With DFT-r2SCAN, we obtain for SnPd₂Y₂ [No. 71] (remark: metallic, and in good metals electrons carry most of the heat) a K/G of 3.27, a speed of sound (longitudinal) of 4.26 km/s, a shear sound velocity of 1.98 km/s, a mean sound speed of 2.23 km/s, a Debye characteristic temperature of 237 K and a minimum lattice contribution to the thermal conductivity of 0.58 W/m·K. Calculations on AlTi₃C₂ MAX phase with DFT-r2SCAN yield a modulus of rigidity (G) of 138 GPa, an elastic modulus of 325 GPa, a Poisson ratio (ν) of 0.18, a ρ_calc of 4.25 g cm⁻³, a B of 167 GPa and a universal anisotropy index (5G_V/G_R + K_V/K_R − 6) of 0.04. Measurements on it find a shear modulus of 124 GPa, a Young's modulus of 300 GPa (312 MAX phase), a Poisson's ratio of 0.2, a density of 4.2 g/cm³ (312 MAX phase) and a bulk modulus of 156 GPa (MAX phase). Calculations on GdPd2Ag [P4/mmm] with DFT-r2SCAN yield an atomic volume of 18 Å3/atom. Calculations on MoOF [No. 12] with r2SCAN+U+rVV10 yield an elastic stiffness C46 of -41.4 GPa. With DFT-r2SCAN, we obtain for TaFePt6 [P4/mmm] an energy above the ground-state hull of 0.0 meV atom⁻¹, an atomization energy per atom of 6.39 eV/atom, a ρ_calc of 19.27 g cm⁻³ and a formation energy E_f calculated with spin–orbit coupling (SOC) of -0.532 eV/atom. Calculations on Fe₂YLuLi₂H₁₂ [No. 122] with DFT-PBEsol yield an atomic volume of 8 Å3/atom. With TASK, we obtain for Ga2SeTe2 [Cc] a m_e* of 0.37 m_e. With HSE06 + SOC, we obtain for electrons in SrWN3 [P1] a thermopower S with 1e+18 carriers/cm³ at 600 K of -674 μV/K, a thermopower S with 1e+19 carriers/cm³ at 600 K of -476 μV/K, a thermopower S with 1e+20 carriers/cm³ at 600 K of -281 μV/K and a thermopower S with 1e+21 carriers/cm³ at 600 K of -100 μV/K. Calculations on MgBa₂F₆ [No. 164] with DFT-r2SCAN (remark: without LO-TO splitting) yield a highest optical phonon frequency at Γ of 454 1/cm. Calculations on BaSe₂O₅ [No. 14] with DFT-r2SCAN yield a Ba RMS displacement per axis at 0 K of 0.040 Å, a Se RMS displacement per axis at 0 K of 0.042 Å and an O RMS displacement per axis at 0 K of 0.068 Å. With DFT-HSE06, we obtain for a v_{As}⁰ center (site 2 of 7) in Al₃Ga₂In₂As₇ [No. 8] (56-atom cell, from the pure elements) (remark: doubtful: it includes the strain energy of another functional's geometry) an E_form of 2.5 eV. Calculations on C2/m Ca3V2O8(100) on P3221 SiO2(10-10) with r2SCAN+rVV10 yield a smallest cross-interface atomic separation of 1.62 Å. Calculations on La3InS6 [P21212] with DFT-r2SCAN yield a strongest infrared line wavenumber of 182 1/cm, an IR intensity of the most intense mode of 1175 km/mol, a total IR intensity of 5381 km/mol and a highest polar longitudinal optical phonon frequency of 370 1/cm. With HSE06 + SOC, we obtain for Pb3SnTe4 [P4/mmm] a 300 K intrinsic carrier concentration of 9.2e+17 cm⁻³, a 600 K intrinsic carrier concentration of 4.4e+18 cm⁻³ and a 900 K intrinsic carrier concentration of 1.4e+19 cm⁻³. With r2SCAN+rVV10, we obtain for SnZrK₂Te₄ [No. 10] a real dielectric function ε_1(633 nm) of 6.7 and an imaginary part of the dielectric function at 633 nm of 3.8. Calculations on Pd₆B [No. 15] with DFT-r2SCAN yield an elastic stiffness C46 of 11.7 GPa. With r2SCAN+rVV10, we obtain for ordered Sn₀.₇₅Ge₀.₂₅Te [No. 123] a CIE L* of 89, a color coordinate a* of 4, a color parameter b* of -1 and a metric chroma C*_ab of 4. With DFT-r2SCAN, we obtain for Pt₈Sc [No. 139] a nearest-neighbour Pt–Pt distance of 2.77 Å and a Sc–Pt nearest-neighbor distance of 2.78 Å. Calculations on the (110) surface of TaSi2 [I4/mmm] (ending in TaSi2 over TaSi2) with DFT-r2SCAN yield a workfunction of 4.0 eV. Experimentally, TaSi2 (P6222) has a work function of 4.71 eV (298 K). With r2SCAN+rVV10, we obtain for In₂MgTe₂Se₂ [No. 5] an effective electron mass at 7° to the a direction of 0.17 m_e, an effective electron mass at 7° to the ab-plane normal of 0.21 m_e and a m_e*[010] of 0.22 m_e. Calculations on Mg3CdS4 [P-43m] with DFT-r2SCAN yield a phonon cutoff frequency of 412 1/cm, a maximum longitudinal phonon frequency at the Gamma point of 412 1/cm, a ⟨ω_ph⟩ of 230 1/cm, a Debye temperature θ_D from the average phonon frequency of 441 K, a largest phonon DOS gap of 18 1/cm and a zero-point energy of 42.8 meV atom⁻¹. With DFT-r2SCAN, we obtain for Co4InS8 [F-43m] a site-resolved magnetic moment (Co) of 0.10 μ_B. Calculations on MoZnF₆ [No. 163] with DFT-HSE06 yield a theoretical band gap of 2.2 eV. Calculations on tetragonal MoBaO₄ with PBE+U yield a bulk modulus B_0 of 55 GPa. Measurements on it find a bulk modulus of 56 GPa (scheelite, high-pressure synchrotron powder X-ray diffraction).